rock-salt LaAs in Fm-3m, electrons
functional: r²SCAN+SOC
remark: The undoped crystal's own electrons and holes change the coefficient by 10 μV/K or more up to 10¹⁹ per cm³ at 300 K, up to 10²⁰ at 600 K and up to 10²⁰ at 900 K, and the second set's often at heavier doping and lower temperature too. Those values hang on the overlap, and on giving electrons and holes the same relaxation time. r2SCAN can close a real gap. HSE06 gives these bands no gap
Seebeck coefficient α for a doping density of 1e+18/cm³ at 300 K: -63 uV/K
Seebeck coefficient α for a doping density of 1e+19/cm³ at 300 K: -85 uV/K
Seebeck coefficient α for a doping density of 1e+20/cm³ at 300 K: -69 uV/K
Seebeck coefficient α for a doping density of 1e+21/cm³ at 300 K: -22 uV/K

MgAu4Al2 in P63/mmc
functional: r²SCAN
C11: 158 GPa
C12: 124 GPa
C13: 85.5 GPa
C33: 208 GPa
C44: 23.2 GPa

YCu3Se3 in R-3
functional: r²SCAN
E_above_hull: 17 meV per atom
cohesive energy (E_coh): 4.21 eV per atom
calculated density: 6.21 g/cm³
lab value: YCu3Se3 (trigonal, Cu2Gd2/3Se2 type): density 6.14 g/cm³ (X-ray)

tritin tetraoxide (Sn3O4) in P42/mbc, Sn-site vacancy (V_{Sn}), 8h position, fractional coordinates 0.15, 0.17, 0, optimal growth conditions for forming this defect
functional: r²SCAN with HSE06 band edges
remark: further charges may be stable
E_form at the VBM (q = -2): 4.66 eV

PdPtAgB in R3m
functional: r²SCAN
Pd 4d PDOS per atom integrated over occupied states: 9.2
centre of gravity of the occupied Pd 4d states with respect to the Fermi energy: -3.42 eV
Pt 5d PDOS per atom integrated over occupied states: 8.9
centre of gravity of the occupied Pt 5d states with respect to the Fermi energy: -4.04 eV
Ag 4d PDOS per atom integrated over occupied states: 9.9
centre of gravity of the occupied Ag 4d states with respect to the Fermi energy: -4.26 eV

Ba2CuWO6 in I4/mmm
functional: r²SCAN
C11: 287 GPa
C12: 90.5 GPa
C13: 87.0 GPa
C33: 135 GPa
C44: 65.9 GPa
C66: 55.1 GPa

Nb2WO6 in P42/mnm
functional: r²SCAN+U
bulk modulus divided by modulus of rigidity: 2.77
speed of sound (longitudinal): 7.05 km s⁻¹
transverse speed of sound: 3.48 km s⁻¹
average elastic wave velocity v_m: 3.91 km s⁻¹
θ_D: 510 K
minimum lattice contribution to the thermal conductivity: 1.5 W m-1 K-1

SrFeRhO6 in P312
functional: r²SCAN+U shifted to the HSE06 gap
long-wavelength refractive index: 2.70
ε_∞: 7.31
index of refraction n for 589 nm light: 3.14
long-wavelength birefringence: 0.428
refractive-index anisotropy at 589 nm: 0.334
direct-transition absorption onset at α = 1 × 10⁴ cm⁻¹: 1.56 eV

Ag2ZnF4 in Pbam
functional: r²SCAN
effective mass of electrons: 0.48 m_e

sodium metaborate (NaBO2) in R-3c
functional: HISS
computed E_g (HISS): 6.98 eV
computed E_g^dir − E_g (HISS): 0.00 eV

TiMo2GaC2 in P63/mmc
functional: r²SCAN
worst-axis ρ_0λ: 41.9 ×10⁻¹⁶ Ω m²

Hf2Pd2AlSb in I-42d, Hf vacancy
functional: r²SCAN with HSE06 band edges
remark: further charges may be stable
N_unpaired (q = -2): 0.00
N_unpaired (q = -3): 1

cadmium(II) telluride (CdTe), H–As complex (H_{i}–As_{Te})
functional: r²SCAN
pairing energy for (As_{Te}-H_{i})^{0} from As_{Te}^{-1} + H_{i}^{+1} (isolated defects minus complex): 1.11 eV

SrCoNbO5 in C2/c
functional: r²SCAN+U
E_above_hull: 82 meV per atom
calculated density: 4.88 g/cm³

ZnCrSF5 in P1
functional: r²SCAN+U and HSE06
remark: signs depend on the cell's orientation
piezoelectric strain coefficient d31: -3.4 pC/N
piezoelectric strain coefficient d32: -0.5 pC/N
piezoelectric strain coefficient d33: -5.2 pC/N
piezoelectric strain coefficient d34: 0.8 pC/N
piezoelectric strain coefficient d35: 12.2 pC/N
piezoelectric strain coefficient d36: -0.7 pC/N

ZrRh3 on SiGe(001)
functional: r²SCAN
interface energy: -0.48 J/m²

La2WN3 in Immm
functional: r²SCAN
R at λ = 450 nm: 32 %
R at λ = 550 nm: 40 %
R at λ = 633 nm: 43 %
R at λ = 650 nm: 42 %

BaCaAu2In in I-4m2
functional: r²SCAN
Ca quadrupolar coupling constant C_Q (absolute value): 2.42 MHz
highest zero-field quadrupole resonance frequency of the Ca nuclei: 0.519 MHz
EFG tensor eigenvalue V_zz for In: -1.00 ×10²¹ V/m²
In quadrupolar asymmetry parameter η_Q: 0.00
In quadrupolar coupling constant C_Q (absolute value): 18.8 MHz
highest zero-field quadrupole resonance frequency of the In nuclei: 3.13 MHz

YMnC in P42/mmc
functional: LDA
remark: not the ground state
total magnetic moment per atom: 0.75 μB per atom

GeSeS in Pmmn, periodic 4/4 multilayer
functional: r²SCAN+D3(BJ)
calculated density: 4.273 g/cm³
average distance from each atom to its closest neighbor: 2.307 Å
cell length a: 3.574 Å
b lattice parameter: 3.575 Å
lattice constant c: 22.34 Å
mean separation ⟨d⟩ between sulfur and its 2 closest neighbors: 2.257 Å
lab value: GeSeS (α): density 4 g/cm³

CoPt3 in I4/mmm
functional: r²SCAN
total magnetic moment per atom: 0.78 μB per atom
lab value: Co0.25Pt0.75 (Pm-3m): saturation moment per atom 0.61 μB

Ag2CuAsO4 in P1, electrons
functional: r²SCAN+SOC
remark: The undoped crystal's own electrons and holes change the coefficient by 10 μV/K or more up to 10¹⁸ per cm³ at 300 K, up to 10¹⁹ at 600 K and up to 10²⁰ at 900 K, and the second set's often at heavier doping and lower temperature too. Those values hang on the gap, and on giving electrons and holes the same relaxation time. r2SCAN usually makes a gap too narrow. HSE06 gives these bands a gap of 1.07 eV
Seebeck coefficient α for a doping density of 1e+18/cm³ at 600 K: -220 uV/K
Seebeck coefficient α for a doping density of 1e+19/cm³ at 600 K: -258 uV/K
Seebeck coefficient α for a doping density of 1e+20/cm³ at 600 K: -204 uV/K
Seebeck coefficient α for a doping density of 1e+21/cm³ at 600 K: -50 uV/K

NiHf11O24 in P1
functional: r²SCAN
total magnetic moment per atom: 0.00 μB per atom

Ba4PoSe3 in Pmmm
functional: r²SCAN shifted to the HSE06 gap+SOC
computed optical absorption onset relative to E_g: 0.25 eV
direct-transition absorption onset at α = 10 × 10⁴ cm⁻¹: 3.04 eV
α_direct at λ = 589 nm: 1.2 per μm
limiting efficiency of a 0.5-micrometre-thick solar cell based on the direct absorption spectrum: 19.7 %